Simulation summary

According to DFT (r2SCAN), hexagonal Zr3Nb2Ge3 (space group P6_3/mcm) has a bulk modulus K of 148 GPa.
At the MS2 level, cubic PbHfO3 (space group Pm-3m) shows a volume per atom of 14.0 Å3/atom. When PbHfO3 (Pbam) is measured, the volume is 14.12 Å³/atom (diffraction).
According to r²SCAN+SOC, tetragonal Zr4FeAl (space group P4/mcc) has an iron orbital moment m_orb for S ∥ a of 0.037 μB.
At the r²SCAN+rVV10 level, glassy Hf0.48Y0.33Si0.19O1.84 (remark: a learned potential made the glass) shows an average Born effective charge of Hf of 4.77 e, an average Born effective charge of O of -2.29 e, an average Born effective charge of Si of 3.45 e and an average Born effective charge of Y of 3.83 e.
According to r²SCAN+rVV10 with HSE06 band edges, RbHgF3(100) [Pm-3m] with a 4H silicon carbide (10-10) overlayer has a valence-band edge of SiC above that of RbHgF3 of 0.20 eV and a conduction-band edge of SiC above that of RbHgF3 of 1.12 eV.
According to DFT (r2SCAN), glassy InSnGaOx (In:Sn:Ga = 58:27:15) (remark: a learned potential made the glass) has a total dielectric constant (electronic + ionic) of 15.805.
At the DFT (r2SCAN) level, tetragonal RbCr4O8 (space group I4/m) shows a Curie temperature TC of 547 K, a molecular-field ordering temperature of 847 K, an asymptotic Curie temperature of 847 K and a magnon bandwidth W of 299 meV. Measurements on it find a Curie temperature of 295 K.
At the r²SCAN+U level, monoclinic Cs2Ac2PuO6 (space group C2/m) shows a formation energy per atom of -2.98 eV atom⁻¹.
According to r²SCAN+U, monoclinic LiSrFeF6 (space group P2_1/c) has an electric field gradient Vzz at Li of -0.059 ×10²¹ V/m², an asymmetry parameter η of the Li EFG tensor of 0.66, an absolute value of the nuclear quadrupole coupling constant of lithium of 0.057 MHz, a highest Li NQR frequency of 0.030 MHz, an electric field gradient Vzz at Sr of -1.87 ×10²¹ V/m² and an asymmetry parameter η of the Sr EFG tensor of 0.16.
At the DFT (r2SCAN) level, tetragonal CrFeNi (space group I4mm) shows a N(EF) of 0.39 per eV per atom.
At the hybrid DFT (HSE06) level, rhombohedral BaMoF6 (space group R-3) shows a calculated E_gap of 2.30 eV.
At the hybrid DFT (HSE06) level, monoclinic CsLi2(SH)3 (space group P2_1/m) shows a calculated E_gap of 4.82 eV.
According to DFT (r2SCAN), rhombohedral Li2Y6N7 (space group R-3) has a mass density of 5.21 g/cc, a decomposition energy ΔEd (compound minus competing phases) of 116 meV atom⁻¹, an atomisation energy per atom of 5.63 eV atom⁻¹ and a density of states at the Fermi level of 0.49 per eV per atom.
At the r²SCAN+SOC level, orthorhombic Ni2IrPt3 (space group Cmmm) shows an iridium orbital moment m_orb for S ∥ a of 0.010 μB.
According to r²SCAN+rVV10 shifted to the HSE06 gap, Ag2PtBr6 (space group R-3) has a calculated absorption onset energy minus bandgap of 0.11 eV, a direct absorption onset at α = 10 μm⁻¹ of 2.27 eV, an α_direct at λ = 589 nm of 0.00 per μm and an ideal solar cell efficiency for a 0.5 μm thick absorber with direct absorption only of 18.0 %.
At the DFT (r2SCAN) level, orthorhombic ScPdGa2 (space group Cmcm) shows an electric field gradient Vzz at Sc of 1.56 ×10²¹ V/m², an asymmetry parameter η of the Sc EFG tensor of 0.92, an absolute value of the nuclear quadrupole coupling constant of scandium of 8.31 MHz, a highest Sc NQR frequency of 1.62 MHz, an electric field gradient Vzz at Pd of 4.17 ×10²¹ V/m² and an asymmetry parameter η of the Pd EFG tensor of 0.46.